Task: estimate the DFT (r2SCAN) result for Au substituting for Ag (site 1 of 3) in Ag5In3 (space group Cmmm) (1 in 20).
Answer: lattice constant a 8.345 Å, lattice constant b 8.560 Å, lattice constant c 4.314 Å, mean distance from the doped site to its 12 nearest neighbours 2.987 Å and change in volume per atom 0.025 %

Q: What does revPBE+D3 give for alpha-B$_{6}$O?
A: The lattice constant a is 5.358 Å and the lattice constant c is 12.187 Å.
Experimentally, it has a = 5.367, c = 12.325 Å.

Q: What does hybrid DFT (HSE06) give for La$_{2}$OSe$_{2}$ (space group #36)?
A: The lattice constant a is 4.143 Å, the lattice constant b is 16.62 Å, the lattice constant c is 7.454 Å, the density is 5.846 g/cm³, the mean distance to the nearest neighbour is 2.604 Å and the shortest distance between two atoms is 2.311 Å.

Task: estimate the DFT (r2SCAN) result for MgBeZn2O4 (space group I-42m).
Answer: lattice constant a 4.389 Å, lattice constant c 8.615 Å, density 4.564 g/cm³ and mean distance to the nearest neighbour 1.786 Å

Q: What does DFT (r2SCAN) give for the Ru-Ir-Co compound Ru$_{3}$Ir$_{2}$Co (space group #164)?
A: The lattice constant a is 2.676 Å, the lattice constant c is 13.01 Å, the density is 15.37 g/cm³, the mean distance to the nearest neighbour is 2.632 Å and the shortest distance between two atoms is 2.588 Å.

Task: estimate the DFT-PBEsol result for HoOH (space group F-43m).
Answer: lattice constant a 5.213 Å, density 8.529 g/cm³, mean distance to the nearest neighbour 2.257 Å and shortest distance between two atoms 2.257 Å
As measured, HoOH (F-43m) has a = 5.276 Å (powder diffraction).

Task: estimate the DFT (r2SCAN) result for a sheet of HfSnPtS6.
Answer: lattice constant a 6.233 Å and height between the outermost atoms 2.823 Å

Task: estimate the DFT (r2SCAN) result for the V-Pd-Zn compound VPd$_{2}$Zn (space group #65).
Answer: lattice constant a 3.881 Å, lattice constant b 3.893 Å, lattice constant c 7.363 Å, density 9.828 g/cm³, mean distance to the nearest neighbour 2.669 Å and mean distance from Zn to its 12 nearest neighbours 2.693 Å

Task: estimate the DFT-PBEsol result for the iron cobalt boride Fe$_{2}$CoB$_{2}$ (space group #71).
Answer: lattice constant a 3.009 Å, lattice constant b 4.339 Å, lattice constant c 6.394 Å, density 7.646 g/cm³, mean distance to the nearest neighbour 1.958 Å and shortest distance from Fe to its first shell of neighbours 2.148 Å

Q: What does DFT-PBEsol give for a substitutional iron impurity at the copper site (site 3 of 3) in Ti-Cu-Zn compound TiCu$_{3}$Zn$_{4}$ (space group #123) (substituted fraction x = 1/12)?
A: The lattice constant a is 3.956 Å, the lattice constant c is 6.655 Å, the mean distance from the doped site to its 12 nearest neighbours is 2.623 Å and the change in volume per atom is -0.033 %.

Task: estimate the DFT-PBEsol result for SrNi4O8 (space group R-3m).
Answer: lattice constant a 5.654 Å and lattice constant c 17.55 Å

Q: What does DFT (r2SCAN) give for Hg$_{3}$ZnS$_{2}$Te$_{2}$ (space group #25) (biaxially strained by -2.4% in the (001) plane)?
A: The lattice constant a is 4.204 Å, the lattice constant b is 4.264 Å, the lattice constant c is 12.63 Å, the density is 7.238 g/cm³, the mean distance to the nearest neighbour is 2.596 Å and the shortest distance from S to its first shell of neighbours is 2.409 Å.

Q: What does DFT (r2SCAN) give for SnGe$_{4}$Si$_{7}$ (space group #156)?
A: The lattice constant a is 3.961 Å, the lattice constant c is 19.46 Å, the density is 3.805 g/cm³ and the mean distance to the nearest neighbour is 2.401 Å.

Q: What does HSE06+D3 give for S (space group #148) (at a pressure of 1.5 GPa)?
A: The lattice constant a is 10.57 Å, the lattice constant c is 4.160 Å, the density is 2.382 g/cm³, the mean distance to the nearest neighbour is 2.041 Å and the mean distance from the S site to its 2 nearest neighbours is 2.041 Å.
In the lab, S (R-3) at ambient pressure shows a = 10.818, c = 4.28 Å. In the lab, S (epsilon rhombohedral (S6 rings), R-3) at ambient pressure shows a density of 2.14 g/cm³.

Q: What does rVV10 give for a substitutional tin impurity at the antimony site (site 2 of 5) in BiSb$_{5}$S$_{2}$Te$_{7}$ (space group #1) (substituted fraction x = 1/10)?
A: The lattice constant a is 4.304 Å, the lattice constant b is 10.37 Å, the lattice constant c is 11.45 Å, the mean distance from the doped site to its 6 nearest neighbours is 3.072 Å and the change in volume per atom is -0.378 %.

Q: What does r²SCAN+D3(BJ) give for the zirconium tantalum tin selenide ZrTaSnSe$_{6}$ (space group #156)?
A: The lattice constant a is 3.701 Å, the lattice constant c is 18.61 Å, the density is 6.503 g/cm³ and the mean distance to the nearest neighbour is 2.661 Å.

Q: What does DFT (r2SCAN) give for BaCaSeTe (space group #11)?
A: The lattice constant a is 7.974 Å, the lattice constant b is 4.590 Å, the lattice constant c is 7.986 Å, the density is 4.623 g/cm³, the mean distance to the nearest neighbour is 3.154 Å and the β of the conventional cell is 109.3 °.

Task: estimate the DFT (r2SCAN) result for Ga substituting for Si (6-fold site) in Sc2ZrNi4Si4 (space group Immm) (1 in 16).
Answer: lattice constant a 3.827 Å, lattice constant b 6.425 Å, lattice constant c 12.62 Å, mean distance from the doped site to its 6 nearest neighbours 2.414 Å and change in volume per atom 0.522 %

Q: What does DFT-PBEsol give for the barium chromium sulfide BaCrS$_{2}$ (space group #129)?
A: The lattice constant a is 4.534 Å, the lattice constant c is 8.935 Å, the density is 4.582 g/cm³ and the mean distance to the nearest neighbour is 2.540 Å.

Task: estimate the DFT-PBE result for wolframite InTaO$_{4}$.
Answer: lattice constant a 4.885 Å, lattice constant b 5.875 Å and lattice constant c 5.218 Å
When InTaO4 (P2/c) is measured, a = 4.832 Å (powder XRD, on the paper's own axes).

Task: estimate the DFT (r2SCAN) result for infinite-layer LaNiO$_{2}$ (under uniaxial strain of +1.6% in the [001] direction).
Answer: lattice constant a 3.935 Å, lattice constant c 3.429 Å, density 7.182 g/cm³, mean distance to the nearest neighbour 2.128 Å, shortest distance from O to its first shell of neighbours 1.967 Å and longest distance from O to its first shell of neighbours 1.967 Å
Measurements on unstrained LaNiO2 (infinite-layer tetragonal, P4/mmm) find a = 3.958, c = 3.363 Å (300 K, powder XRD).

Task: estimate the DFT (LDA) result for Ti$_{2}$SnC MAX phase.
Answer: lattice constant a 3.113 Å and lattice constant c 13.509 Å
Experimentally, Ti2SnC (P63/mmc) has a = 3.16, c = 13.67 Å (MAX phase).

Task: estimate the r²SCAN+D3(BJ) result for monoclinic VTe$_{2}$ (biaxially strained by -1% in the (010) plane).
Answer: lattice constant a 14.16 Å, lattice constant b 3.596 Å, lattice constant c 9.035 Å, density 7.091 g/cm³, mean distance to the nearest neighbour 2.612 Å and shortest distance from V to its first shell of neighbours 2.533 Å

Task: estimate the DFT-PBEsol result for Ca12Al14O33 (space group I-4).
Answer: lattice constant a 11.993 Å and lattice constant c 11.892 Å